* CaPbB4C4 in I422: DFT (PBE) bulk modulus K 128 GPa
* NbMo in Pm-3m: DFT (PBEsol) bulk modulus K 234 GPa
* YAg in Pm-3m: DFT (PBEsol) bulk modulus K 76 GPa; vs experiment: bulk modulus = 70.1 GPa (single crystal, from measured single-crystal elastic constants)
* Ta2NbN3 in P-62m: r2SCAN meta-GGA bulk modulus K 323 GPa
* LaPd2Ga2 in I4/mmm: DFT (PBEsol) bulk modulus K 104 GPa
* alpha-cesium chloride: PET-OMAD-S (machine-learned potential) bulk modulus K 18 GPa; vs experiment: bulk modulus = 18.2 GPa (isothermal, zero pressure)
* Pd2CuSb in P3m1: PET-OMat-S (machine-learned potential) bulk modulus K 99 GPa
* uranium nitride chloride in R-3m: r²SCAN+rVV10 bulk modulus K 51 GPa
* NbRhCoAl in P4mm: DFT (PBEsol) bulk modulus K 219 GPa
* NbMo3N4 in P-6m2: DFT (PBEsol) bulk modulus K 369 GPa
* AuAg2Ga in P-6m2: DFT (PBEsol) bulk modulus K 121 GPa
* thallium bismuth selenide in R-3m: DFT (PBEsol) bulk modulus K 42 GPa; vs experiment: bulk modulus = 35.1 GPa (powder, equation of state under pressure)
* SrCaPd4P4 in Cmmm: PET-OMAD-S (machine-learned potential) bulk modulus K 116 GPa
* TiTaCrB6 in P-6m2: r2SCAN meta-GGA bulk modulus K 264 GPa
* WRuB in Cmcm: r2SCAN meta-GGA bulk modulus K 307 GPa
* In3AlP3Sb in Aem2: PET-MAD-S 1.6 (machine-learned potential) bulk modulus K 61 GPa
* ScNi2Be3 in P6/mmm: r2SCAN meta-GGA bulk modulus K 142 GPa
* ZrWAl6 in P4/mmm: EAM (force field) (remark: doubtful: it relaxed to a cell whose proportions differ from the given one's by over 8%) bulk modulus K 84 GPa
* InGa3Sb4 in P-4m2: DFT-LDA bulk modulus K 53 GPa
* GdHfTa3C5 in R3m: r2SCAN meta-GGA bulk modulus K 266 GPa
* C14 YOs2: DFT (PBEsol) bulk modulus K 233 GPa
* Li2AgPb in F-43m: PET-OMAD-S (machine-learned potential) bulk modulus K 44 GPa
* germania in P2/m: r²SCAN+rVV10 bulk modulus K 71 GPa; vs experiment: GeO2 (amorphous): bulk modulus = 23 GPa
* YbLuGa4 in Pmma: r2SCAN meta-GGA bulk modulus K 62 GPa
* cadmium zirconate in Pnma: r2SCAN meta-GGA bulk modulus K 182 GPa
* zinc-blende ZnSe in F-43m, +2% biaxial strain in the (110) plane: DFT (PBEsol) bulk modulus K 59 GPa; vs experiment: unstrained ZnSe (F-43m): bulk modulus = 62.5 GPa
* sodium azide in R-3m: DFT (PBEsol) bulk modulus K 28 GPa; vs experiment: NaN3 (C2/m): bulk modulus = 17.56 GPa (equation of state)
* β-PdCu: r2SCAN meta-GGA bulk modulus K 174 GPa
* K2HgI4 in Fd-3m: r²SCAN+rVV10 bulk modulus K 15 GPa
* rock-salt tantalum monocarbide, under an applied pressure of 4 GPa: PET-OMAD-S (machine-learned potential) bulk modulus K 324 GPa; vs experiment: TaC (Fm-3m) at ambient pressure: bulk modulus = 330 GPa (298 K, isothermal)
* antifluorite Mg2Ge in Fm-3m: DFT (PBE) bulk modulus K 50 GPa; vs experiment: bulk modulus = 54.6 GPa (Voigt average from measured stiffnesses)
* W4Mo4C3 in P2/m: r2SCAN meta-GGA bulk modulus K 314 GPa